First-principles data

r2SCAN+rVV10 run on P-43m Cu3NbS4(100) on F-43m GaAs(100), fit 2 finished: work of separation = 0.862 J m-2, minimum interfacial distance = 2.33 angstrom, interface dipole = 0.873 eV
r²SCAN run on NbPd5Al in P4/mmm, Cu_Pd (11-fold site), substitution level 1/20 finished: density of states N(E) averaged over approximately E_F ± 0.4 eV = 0.602 states/eV per atom
a hybrid's calculation of manganese's light (HSE06 ΔSCF on r2SCAN+U's structure, scaled to measurement) run on CdBeSe2 in Pna21 finished: emission energy E_em of Mn²⁺ = 2.158 eV
r²SCAN run on La2Pt5Si2 in P4/mmm (remark: without LO-TO splitting) finished: highest-frequency Γ mode without LO–TO splitting = 349 cm^-1
r²SCAN run on Nb2CrSi2 in P4/mbm finished: EFG V_zz (Nb) = 1.59 ×10²¹ V/m², asymmetry parameter η of the Nb EFG tensor = 0.89, magnitude of the Nb quadrupole coupling constant = 12.3 MHz, highest nuclear quadrupole resonance frequency of niobium = 1.91 MHz, EFG V_zz (Cr) = -2.46 ×10²¹ V/m², asymmetry parameter η of the Cr EFG tensor = 0.00
r²SCAN run on Si, P_Si–Zn_Si center finished: lowest total energy found for defects 3.85 Å apart minus that of the nearest pair in the -1 charge state = 0.65 eV, lowest total energy found for defects 4.52 Å apart minus that of the nearest pair in the -1 charge state = 0.80 eV, lowest total energy found for defects 5.45 Å apart minus that of the nearest pair in the -1 charge state = 0.86 eV
r²SCAN run on LaPd6Si3 in Pmma finished: formation enthalpy = -0.7 eV per atom
r²SCAN run on In2HfO5 in Pnma finished: bulk modulus = 161 GPa
r2SCAN+U run on Mn2Si2O7 in C2/m finished: ⟨μ_spin(Mn)⟩ including induced moments = 4 Bohr magnetons
r2SCAN+rVV10 run on ScTaS4 in P2/m finished: effective mass of electrons = 0.40 m0
r²SCAN run on Nb2Ru3Ga in P4/mmm finished: product of resistivity and electron mean free path along the least favourable axis = 69.9 ×10⁻¹⁶ Ω m², spin polarization of the current = -9 %
r²SCAN run on Ba2GaNbO6 in Fm-3m finished: ε_s = 33
r²SCAN run on SrRh2Bi2 in P21/m finished: modulus of rigidity (G) = 13.5 GPa, Young's modulus E = 38.6 GPa, Poisson ratio = 0.43, theoretical density = 9.77 g/cm3, inverse volume compressibility = 85.9 GPa, universal elastic anisotropy index = 5.2
r2SCAN+rVV10 run on TaSb2(20-1) on BaTe(100) (remark: this method failed a lab check: work of separation) finished: work of separation = 0.46 J m-2
r²SCAN run on Hf2V3Mn in R-3m finished: Hf atomic magnetic moment μ(Hf) = 0.09 Bohr magnetons, V atomic magnetic moment μ(V) = 1.00 Bohr magnetons, Mn atomic magnetic moment μ(Mn) = -2.51 Bohr magnetons
rMS-RPBEl run on Pt4Al5Ge in Cmmm finished: formation enthalpy = -0.7 eV per atom
r²SCAN run on YBi2TaO8 in Cmmm finished: ε_1 at 633 nm = 5.1, ε_2 at 633 nm = 0.16
r²SCAN run on Tl2H2I3Br in Fmm2, +1% isotropic strain within the (001) plane (remark: without LO-TO splitting) finished: highest-frequency Γ mode without LO–TO splitting = 1257 cm^-1
r2SCAN+rVV10 run on Ti4N5 in I4/m finished: magnetic moment = 0.0 μB per atom
r²SCAN run on ZnMnSe2 in P3m1 finished: energy above the hull (EAH) = 15 meV per atom, cohesive energy E_c = 3.32 eV per atom, theoretical density = 4.83 g/cm3; vs expt.: Zn0.5Mn0.5Se (alloy, wurtzite, P63mc): density = 4.7869 g/cm³ (X-ray density, X-ray diffraction)
r²SCAN run on V12WSn3 in Pmmm finished: mean Bader charge on vanadium atoms = 0.44 e, mean Bader charge on tungsten atoms = -1.60 e, mean Bader charge on tin atoms = -1.22 e
HSE06 run on Rb3TlCl6 in P21/c finished: computed min. direct gap = 3.57 eV, computed SOC-corrected band gap = 3.56 eV, computed spin-orbit-corrected direct band-gap energy = 3.56 eV
r2SCAN+rVV10 run on P2Se in P21/m, T = 300 K finished: median group velocity of heat-carrying phonons along the direction of lowest thermal conductivity = 1.4 km/s, median τ_ph (heat carriers, lowest-κ direction) = 52 ps
r²SCAN run on RbGeIO6 in P312 finished: centre wavenumber of the strongest Raman band = 704 cm^-1, percentage share of the strongest Raman line in the spectrum's area = 84, Raman efficiency of the strongest peak = 360 ×10⁻⁹ per cm per sr, total Raman scattering efficiency = 440 ×10⁻⁹ per cm per sr, average electronic contribution to the dielectric constant = 2.87